{"compound": "La3S6Sb", "space_group": "Cmc2_1", "system": "Sb-on-S antisite defect, site multiplicity 8, Wyckoff letter b, coordinates 0.16, 0.24, 0.78", "method": "r2SCAN+rVV10 with HSE06 band edges", "remark": "further charges may be stable", "(+/-) defect level above the top of the valence band [eV]": 1.04, "(+/-) defect level below the bottom of the conduction band [eV]": 0.95}
{"compound": "Sc3As2Se", "space_group": "Immm", "system": "(100) surface, 7.6 Å film", "method": "rMS-RPBEl", "density of states within about 0.2 eV of the Fermi energy [states/eV per atom]": 0.456}
{"compound": "B20 CoSi", "space_group": "P213", "method": "DFT (r2SCAN)", "rms vibrational amplitude of cobalt along a single axis at T = 298 K [Å]": 0.057, "rms vibrational amplitude of silicon along a single axis at T = 298 K [Å]": 0.061}
{"compound": "F15LaZr3", "space_group": "R3m", "method": "DFT (r2SCAN)", "powder d_eff [pm/V]": 0.24, "max. d_SHG (all polarizations parallel) [pm/V]": 0.35, "Miller's ratio [pm/V]": 0.081}
{"compound": "Ag3La2Ni2", "space_group": "C2/m", "method": "DFT (r2SCAN)", "bare plasma frequency ωpl [eV]": 3.22, "square root of the mean-square Fermi velocity [×10⁵ m/s]": 4.16, "product of electrical resistivity ρ and carrier mean free path λ [×10⁻¹⁶ Ω m²]": 20.8, "smallest intraband plasma frequency [eV]": 2.45, "ωp,max [eV]": 3.84, "figure of merit ρλ along the optimal transport axis [×10⁻¹⁶ Ω m²]": 15.5}
{"compound": "La4RuZn", "space_group": "F-43m", "method": "DFT (r2SCAN)", "cell volume per atom [Å³ per atom]": 28.7}
{"compound": "Au3KNa2P2", "space_group": "R-3m", "system": "+1.5% shear deformation between [1-100] and [0001]", "method": "DFT (PBEsol)", "min. optical phonon freq. at Γ (imag. as negative) [1/cm]": 34.99}
{"compound": "HfSe", "space_group": "I41md", "method": "DFT (r2SCAN)", "K0 [GPa]": 138}
{"compound": "Tb2Cu(SO4)2(OH)4", "space_group": "P21/c", "method": "DFT (r2SCAN)", "formation energy [eV per atom]": -1.98}
{"compound": "CaCu2Si2(001)", "space_group": "I4/mmm", "system": "terminated by Si over 2 Cu", "method": "DFT (r2SCAN)", "electron work function [eV]": 4.70}
{"compound": "Sc4RhInGa2", "space_group": "R-3m", "method": "DFT (r2SCAN)", "EFG Vzz (Ga) [×10²¹ V/m²]": 1.14, "EFG asymmetry (Ga)": 0.00, "abs(CQ) for Ga [MHz]": 4.71, "position of the highest-frequency peak in the gallium NQR spectrum [MHz]": 2.36}
{"compound": "Bi2CaSr2(0001)", "space_group": "P-3m1", "system": "terminated by Sr over Bi, from the bulk band edges", "method": "hybrid DFT (HSE06)", "valence band maximum below the vacuum level [eV]": 2.94}
{"compound": "Pt3Rh", "space_group": "P4/mmm", "method": "DFT (r2SCAN)", "mean-field ordering temperature [K]": 693, "Curie–Weiss temperature [K]": 676, "energy width of the spin-wave spectrum [meV]": 709}
{"compound": "Hf6Sb2Sn", "space_group": "P-62m", "method": "DFT (r2SCAN)", "R(450 nm) [%]": 41, "R(550 nm) [%]": 61, "R(633 nm) [%]": 62, "R(650 nm) [%]": 63}
{"compound": "AlPd2", "space_group": "Pnma", "method": "DFT (r2SCAN)", "unscreened free-electron (Drude) plasma energy [eV]": 5.02, "minimum principal-axis bare plasma energy ħω_p,min [eV]": 3.90, "energy of the lowest plasmon mode [eV]": 15.79, "plasmonic quality factor −ε1/ε2 at 633 nm": 0.55, "solar absorptivity of the opaque material [%]": 35, "T_vis of a 10 nm film [%]": 30}
{"compound": "Y5Sn3", "space_group": "P63/mcm", "method": "DFT (r2SCAN)", "number of interstitial electrons per formula unit": 0.04}
{"compound": "Li2NiO8W2", "space_group": "P-1", "method": "r2SCAN+U", "formation energy [eV per atom]": -2.18}
{"compound": "As2BaO8Sr2", "space_group": "R-3m", "method": "DFT (r2SCAN)", "electron DOS effective mass [m_e]": 0.43, "effective conduction band density of states (300 K) [per cm³]": 7e+18, "spacing of the two lowest CBs [eV]": 1.10, "valence-band hole effective mass [m_e]": 5.3, "mh* (DOS) [m_e]": 8.7, "VB effective density of states at 300 K [per cm³]": 6.4e+20}
{"compound": "MgK2SiTeSe3", "space_group": "Cm", "method": "DFT-LDA", "electron effective mass [m_e]": 0.47}
{"compound": "Cu4InSc", "space_group": "F-43m", "method": "DFT (r2SCAN)", "rms vibrational amplitude of scandium along a single axis at T = 0 K [Å]": 0.047, "rms vibrational amplitude of copper along a single axis at T = 0 K [Å]": 0.043, "rms vibrational amplitude of indium along a single axis at T = 0 K [Å]": 0.037}
{"compound": "AgGa2As", "space_group": "Pm", "method": "r2SCAN+rVV10", "total magnetic moment per atom [μB per atom]": 0.00}
{"compound": "BGaO4Sn", "space_group": "Pnma", "system": "CB electrons", "method": "HSE06 with spin–orbit coupling", "maximum S²σ/τ at 300 K [×10¹⁰ W/(m K² s)]": 33, "maximum S²σ/τ at 600 K [×10¹⁰ W/(m K² s)]": 53, "maximum S²σ/τ at 900 K [×10¹⁰ W/(m K² s)]": 67}
{"compound": "ZrTaC2", "space_group": "I41/amd", "system": "(001) surface", "method": "DFT (r2SCAN)", "γ_surf [J/m²]": 1.66}
{"compound": "AgIn2S3Cl", "space_group": "R-3m", "method": "DFT (r2SCAN)", "effective mass of conduction electrons within the a–b plane [m_e]": 0.17, "c-axis electron effective mass [m_e]": 0.29}
{"compound": "magnesium boron nitride", "space_group": "P4/mmm", "system": "C atom occupying a N lattice site, 2g position, fractional coordinates 0, 0, 0.33, growth environment where the defect forms most readily", "method": "r2SCAN with HSE06 band edges", "remark": "further charges may be stable", "defect formation energy at mid-gap [eV]": 0.54}
{"compound": "cadmium telluride", "space_group": "P6_3/m", "method": "r2SCAN+rVV10", "electron effective mass [m_e]": 0.15, "experiment": "CdTe (F-43m): electron mass = 0.096 m_e"}
{"compound": "AlBaGeH", "space_group": "P3m1", "system": "+1.5% axial strain in the [0001] direction", "method": "DFT-LDA", "cell volume per atom [Å³ per atom]": 20.3, "experiment": "unstrained AlBaGeH (P3m1): volume = 21.32 Å³/atom (300 K, diffraction)"}
{"compound": "Bi2CCa2Sc2", "space_group": "I4/mmm", "method": "DFT (r2SCAN)", "abs(CQ) for Sc [MHz]": 63.3, "position of the highest-frequency peak in the scandium NQR spectrum [MHz]": 13.6, "EFG Vzz (C) [×10²¹ V/m²]": 0.92, "EFG asymmetry (C)": 0.00, "EFG Vzz (Bi) [×10²¹ V/m²]": 4.26, "EFG asymmetry (Bi)": 0.00}
{"compound": "BaCaMgPSb", "space_group": "Cmc2_1", "system": "Li atom occupying a Mg lattice site, in the growth limit that most favours this defect", "method": "r2SCAN+rVV10 with HSE06 band edges", "defect formation energy at mid-gap [eV]": 0.44}
{"compound": "La3Au3Bi4", "space_group": "I-43d", "system": "Bi 4f7/2 core level", "method": "hybrid DFT (HSE06)", "binding energy below the valence band edge [eV]": 154.98}
{"compound": "Sc2Cu2Ga", "space_group": "P4/mbm", "method": "DFT (r2SCAN)", "average volume of scandium atoms by Bader partitioning [Å^3]": 11.3, "average volume of copper atoms by Bader partitioning [Å^3]": 19.2, "average volume of gallium atoms by Bader partitioning [Å^3]": 22.7}
{"compound": "Mg2PtSc", "space_group": "Cmcm", "method": "DFT (r2SCAN)", "elastic constant C44 [GPa]": 36.0, "elastic constant C55 [GPa]": 58.5, "elastic constant C66 [GPa]": 36.0}